{"formula": "Y₃Zr₂Sb₃", "sg": "P6₃/mcm", "xc": "r²SCAN", "net moment [μB per atom]": 0.00}
{"formula": "CsPd₂F₅", "sg": "Imma", "xc": "r²SCAN", "volume [Å³ per atom]": 17.2, "experiment": "volume 17.03 Å³/atom (diffraction)"}
{"formula": "Na₂Ag₂CdBr₆", "sg": "C2/m", "xc": "r2SCAN+rVV10", "energy above hull [meV/atom]": 21, "cohesive energy [eV/atom]": 2.79, "density [g/cm³]": 4.93}
{"formula": "Sr₂PdPt₃Ga₄", "sg": "P-4m2", "xc": "r²SCAN", "shear modulus [GPa]": 19.4, "Young's modulus [GPa]": 54.8, "Poisson ratio": 0.41, "density [g/cm³]": 9.61, "hydrostatic bulk modulus [GPa]": 102, "universal anisotropy index": 4.4}
{"formula": "Ca₂Ni₄SnSi", "sg": "P-3m1", "case": "119Sn Mössbauer spectrum", "xc": "r²SCAN", "isomer shift against CaSnO3 or SnO2 (Sn) [mm/s]": 1.56, "quadrupole splitting (Sn) [mm/s]": -2.02, "field gradient Vzz (Sn) [×10²¹ V/m²]": 24.3, "field gradient's asymmetry (Sn)": 0.00}
{"formula": "La₄IrS₃", "sg": "Cmmm", "xc": "r2SCAN+rVV10", "interband ε2 (0.5 eV)": 33, "interband ε2 (0.75 eV)": 21, "interband ε2 (1 eV)": 11, "interband ε2 (1.25 eV)": 7.1, "interband ε2 (1.5 eV)": 5.4, "interband ε2 (2 eV)": 3.8}
{"formula": "Nb₄Rh", "sg": "I4/m", "xc": "r²SCAN", "energy of formation [eV per atom]": -0.22}
{"formula": "SrPb₃I₂Br₆", "sg": "C2/m", "xc": "r2SCAN+rVV10", "energy above hull [meV/atom]": 57, "cohesive energy [eV/atom]": 3.18, "density [g/cm³]": 5.18, "formation energy with spin-orbit coupling [eV/atom]": -1.191}
{"formula": "PSe", "sg": "P21/c", "case": "(100) surface, ending in Se over 2 P, from the bulk band edges", "xc": "HSE", "surface ionization energy [eV]": 6.23}
{"formula": "TaNbC", "sg": "P3m1", "case": "neutral tantalum antisite on the niobium site (Ta_Nb), 27-atom cell, from the pure elements", "xc": "HSE", "remark": "doubtful: it includes the strain energy of another functional's geometry", "defect formation energy [eV]": -0.13}
{"formula": "Y₂WMoGe₂C", "sg": "Cm", "case": "+3% uniaxial strain along [001], other dimensions held", "xc": "r²SCAN", "energy relative to the unstrained cell [meV/atom]": 10.22, "uniaxial stress, positive in tension [GPa]": 6.001}
{"formula": "Ba₃Rh(CN)₃", "sg": "P6₃/m", "case": "conduction-band electrons", "xc": "HSE06 with spin–orbit coupling", "Seebeck coefficient at 900 K (doping 1e+18 per cm³) [μV/K]": -463, "Seebeck coefficient at 900 K (doping 1e+19 per cm³) [μV/K]": -405, "Seebeck coefficient at 900 K (doping 1e+20 per cm³) [μV/K]": -217, "Seebeck coefficient at 900 K (doping 1e+21 per cm³) [μV/K]": -75}
{"formula": "LaPdAs", "sg": "P6₃/mmc", "case": "p-type conduction", "xc": "HSE06 with spin–orbit coupling", "Seebeck coefficient at 900 K (doping 1e+18 per cm³) [μV/K]": 5, "Seebeck coefficient at 900 K (doping 1e+19 per cm³) [μV/K]": 6, "Seebeck coefficient at 900 K (doping 1e+20 per cm³) [μV/K]": 17, "Seebeck coefficient at 900 K (doping 1e+21 per cm³) [μV/K]": 34}
{"formula": "CsTi2(PO3F)2(PO4)F2", "sg": "P2/c", "xc": "r²SCAN", "electrons per atom (filled shells, Cs 5p)": 6.0, "band centre from the valence band top (filled shells, Cs 5p) [eV]": -5.57, "electrons per atom (filled shells, Ti 3d)": 1.9, "band centre from the valence band top (filled shells, Ti 3d) [eV]": -3.95, "electrons per atom (filled shells, P 3p)": 1.0, "band centre from the valence band top (filled shells, P 3p) [eV]": -5.15}
{"formula": "CdMnSe2", "sg": "P3m1", "xc": "r2SCAN+rVV10 shifted to the HSE06 gap", "calculated onset above band gap [eV]": 0.06, "onset of direct absorption at 10 per μm [eV]": 3.27, "direct absorption at 589 nm [per μm]": 0.00, "efficiency of an ideal solar cell 0.5 μm thick by direct absorption [%]": 14.8}
{"formula": "Sr₂STe", "sg": "P4/nmm", "xc": "PET-OMAD-S (machine-learned potential)", "volume [Å³ per atom]": 35.3}
{"formula": "ScVSi", "sg": "Pnma", "xc": "r²SCAN", "resistivity times mean free path along worst axis [×10⁻¹⁶ Ω m²]": 959}
{"formula": "Sc₂PdAuGa₄", "sg": "Amm2", "xc": "TM", "energy of formation [eV per atom]": -0.71}
{"formula": "SrCu", "sg": "R-3m", "case": "-0.75% biaxial strain in the (0001) plane", "xc": "GGA-PBEsol", "density of states within about 0.2 eV of the Fermi level [states/eV per atom]": 0.555, "mean Fermi velocity [10⁵ m/s]": 4.747, "energy relative to the unstrained cell [meV/atom]": 1.156, "mean in-plane stress, positive in tension [GPa]": -0.610}
{"formula": "ScRhIrSn", "sg": "I-4m2", "xc": "r²SCAN", "mean Bader basin volume (Sc) [Å³]": 9.6, "mean Bader basin volume (Rh) [Å³]": 18.4, "mean Bader basin volume (Ir) [Å³]": 21.7, "mean Bader basin volume (Sn) [Å³]": 16.2}
{"formula": "Na2Ba6Mn2Ta2O17", "sg": "P-3m1", "xc": "HSE", "sizes of the largest moments within atomic spheres (Mn) [μB]": 1.55}
{"formula": "orthorhombic PdSe2", "sg": "Pbca", "case": "electrons", "xc": "HSE06 with spin–orbit coupling", "Seebeck coefficient at 300 K (doping 1e+18 per cm³) [μV/K]": -487, "Seebeck coefficient at 300 K (doping 1e+19 per cm³) [μV/K]": -291, "Seebeck coefficient at 300 K (doping 1e+20 per cm³) [μV/K]": -119, "Seebeck coefficient at 300 K (doping 1e+21 per cm³) [μV/K]": -28}
{"formula": "AgMnP₂O₇", "sg": "P2₁/c", "xc": "r2SCAN+U", "bulk modulus [GPa]": 78}
{"formula": "TaMo₃Se₂S₆", "sg": "Pmm2", "xc": "r2SCAN+rVV10", "mean Bader basin volume (Ta) [Å³]": 12.0, "mean Bader basin volume (Mo) [Å³]": 13.0, "mean Bader basin volume (Se) [Å³]": 23.3, "mean Bader basin volume (S) [Å³]": 21.7}